Ca5Zn2Bi in I4/mcm / r2SCAN meta-GGA / net magnetization 0.17 μB/atom
δ-AuSn in P6$_3$/mmc / rVV10 / V/N 24.7 Å^3/atom; vs measured: volume = 22.35 Å³/atom (diffraction)
SnPbAuCl7 in P1 / HSE06 hybrid DFT / calculated lowest direct bandgap 2.155 eV
ZrAu$_3$ in Pmmn / r2SCAN meta-GGA / imaginary part of the interband dielectric function at 3 eV 11 / imaginary part of the interband dielectric function at 5 eV 13